DFT results

formula; space group; observed; theory; result
CrPd3Pt12; P4/mmm; -; DFT (r2SCAN); "energy above the ground-state hull 3 meV atom⁻¹; E_coh 5.36 eV atom⁻¹; D(E_F) 1.66 per eV per atom; bare linear specific-heat coefficient γ_b 62.6 mJ/(mol K²); density 18.68 g cm⁻³; DFT+SOC formation energy -0.110 eV atom⁻¹"
Mn3Ir; #194; -; DFT (r2SCAN); "C_V at 50 K 24.8 J/(mol K); C_V at 100 K 61.6 J/(mol K); C_V at 200 K 87.2 J/(mol K); C_V at 298 K 93.6 J/(mol K); C_V at 600 K 98.4 J/(mol K); C_V at 1000 K 99.2 J/(mol K)"
Ni3Ge2; #62; -; r²SCAN, harmonic, at constant volume; constant-volume heat capacity at 298 K (r2SCAN, harmonic approximation) 116.0 J/(mol K)
TiSnTe3; #62; -; r²SCAN+rVV10; "energy above the ground-state hull 40 meV atom⁻¹; E_coh 3.75 eV atom⁻¹; D(E_F) 0.11 per eV per atom; bare linear specific-heat coefficient γ_b 1.30 mJ/(mol K²); density 6.02 g cm⁻³; DFT+SOC formation energy -0.566 eV atom⁻¹"
Nb2RuZn3; P63/mmc; -; DFT (r2SCAN); "energy above the ground-state hull 104 meV atom⁻¹; E_coh 4.10 eV atom⁻¹; D(E_F) 0.73 per eV per atom; bare linear specific-heat coefficient γ_b 10.32 mJ/(mol K²); density 8.96 g cm⁻³"
HfPd3; #166; HfPd3 (P63/mmc): formation enthalpy = -354 kJ/mol, or -0.9172 eV/atom (powder, direct synthesis calorimetry); DFT (r2SCAN); "energy above the ground-state hull 13 meV atom⁻¹; E_coh 5.53 eV atom⁻¹; D(E_F) 0.27 per eV per atom; bare linear specific-heat coefficient γ_b 2.52 mJ/(mol K²); density 13.08 g cm⁻³; DFT+SOC formation energy -0.867 eV atom⁻¹"
ZrP2O6F2; #164; -; r²SCAN+rVV10; "C_V at 50 K 36 J/(mol K); C_V at 100 K 84 J/(mol K); C_V at 200 K 144 J/(mol K); C_V at 298 K 182 J/(mol K); C_V at 600 K 236 J/(mol K); C_V at 1000 K 258 J/(mol K)"
AuGeTe; P21/c; -; r²SCAN+rVV10; "energy above the ground-state hull 49 meV atom⁻¹; E_coh 3.47 eV atom⁻¹; D(E_F) 0.33 per eV per atom; bare linear specific-heat coefficient γ_b 2.31 mJ/(mol K²); density 8.86 g cm⁻³; DFT+SOC formation energy 0.000 eV atom⁻¹"
HfTi3Mn2; #123; -; PBEsol+DMFT; Sommerfeld coefficient 19.746 mJ/(mol K²)
Ag3Ni3PtO8; #12; -; r²SCAN+U; "energy above the ground-state hull 44 meV atom⁻¹; D(E_F) 0.23 per eV per atom; bare linear specific-heat coefficient γ_b 8.2 mJ/(mol K²); density 7.25 g cm⁻³; DFT+SOC formation energy -0.743 eV atom⁻¹"
HfSnO4; #119; -; DFT (r2SCAN); "50 K vibrational entropy 7.2 J/(mol K); 100 K vibrational entropy 28.2 J/(mol K); 200 K vibrational entropy 75.6 J/(mol K); 298 K vibrational entropy 115.8 J/(mol K); 600 K vibrational entropy 205.2 J/(mol K); 1000 K vibrational entropy 277.8 J/(mol K)"
antiperovskite Ca3GeN; -; -; DFT (r2SCAN); "50 K vibrational entropy 16.0 J/(mol K); 100 K vibrational entropy 52.5 J/(mol K); 200 K vibrational entropy 114.0 J/(mol K); 298 K vibrational entropy 157.0 J/(mol K); 600 K vibrational entropy 240.0 J/(mol K); 1000 K vibrational entropy 303.0 J/(mol K)"